[hybrid DFT (HSE06)] (011) orthorhombic Ba2SnS3F2 surface (Pnma, No. 62), outermost layer Ba, subsurface S, from the bulk band edges: E_vac − E_CBM = 2.15 eV
[rVV10] monoclinic C12H6N2O2S2 (P2_1/c, No. 14), at 6 gigapascals: average volume per atom = 9.2 Å³/atom [observed: C12H6N2O2S2 (P21/c) at ambient pressure: volume 11.47 Å³/atom (171 K, diffraction)]
[r2SCAN+rVV10] orthorhombic BaYAuSe2S (Cmcm, No. 63): electron effective mass along the a axis = 0.46 m0, electron effective mass along the c axis = 1.1 m0, electron effective mass m_e* along the b direction = 1.2 m0
[DFT (r2SCAN)] Mn3Al (I4/mmm): G = 71.5 GPa, modulus of elasticity = 173 GPa, Poisson ratio = 0.21, D_calc = 5.94 g/cm3, bulk modulus B = 99.6 GPa, universal anisotropy index (5G_V/G_R + K_V/K_R − 6) = 1.3
[DFT (r2SCAN)] monoclinic Nd2HgO4 (C2/m, No. 12): elastic tensor component C46 = -4.1 GPa
[BEEF-vdW] cubic BaFeO3 (Pm-3m, No. 221), (001)-plane biaxial strain: -2.25%, cell clamped out of plane (remark: without LO-TO splitting): highest Γ-point phonon frequency = 462 1/cm
[r2SCAN+rVV10] trigonal EuMn2Sb2 (P-3m1, No. 164): mean Bader charge on europium atoms = 1.35 e, mean Bader charge on manganese atoms = 0.72 e, mean Bader charge on antimony atoms = -1.39 e
[hybrid DFT (HSE06)] MgRh2NiC (P4/mmm): minimum optical phonon frequency ω_min at the Γ point (imaginary modes negative) = 127.1 1/cm
[r2SCAN + spin-orbit coupling] SrAg2SnSe4 (I222) (remark: The undoped crystal's own electrons and holes change the coefficient by 10 μV/K or more up to 10¹⁸ per cm³ at 300 K, up to 10¹⁹ at 600 K and up to 10¹⁹ at 900 K, and the second set's often at heavier doping and lower temperature too. Those values hang on the gap, and on giving electrons and holes the same relaxation time. r2SCAN usually makes a gap too narrow. HSE06 gives these bands a gap of 0.62 eV): conductivity-to-relaxation-time ratio (undoped, c direction, 300 K) = 0.0095 ×10¹⁸ per Ω m s, conductivity-to-relaxation-time ratio (undoped, c direction, 600 K) = 0.17 ×10¹⁸ per Ω m s, conductivity-to-relaxation-time ratio (undoped, c direction, 900 K) = 0.57 ×10¹⁸ per Ω m s
[DFT-PBEsol] orthorhombic Co6PdFe (Pmm2, No. 25): D_calc = 9.655 g/cm3, mean NN distance = 2.439 Å, lattice parameter along the a axis = 2.524 Å, unit cell dimension b = 8.093 Å, unit cell dimension c = 4.343 Å, ⟨d_NN⟩ (Fe site, 12-fold coordination) = 2.530 Å
[PBEsol+SOC] hexagonal Ti3RhAl3Sn2 (P-62m, No. 189), cell parameters taken from Sc3RhAl3Sn2: magnetic moment per atom = 0.16 μB per atom
[DFT (r2SCAN)] Ba2InSi (Amm2): electric field gradient (EFG) V_zz at indium nuclei = -6.75 ×10²¹ V/m², asymmetry parameter η of the In EFG tensor = 0.94, modulus of the indium nuclear quadrupole coupling e²Qq/h = 126 MHz, highest ν_NQR(In) = 19.4 MHz, electric field gradient (EFG) V_zz at silicon nuclei = -2.17 ×10²¹ V/m², asymmetry parameter η of the Si EFG tensor = 0.89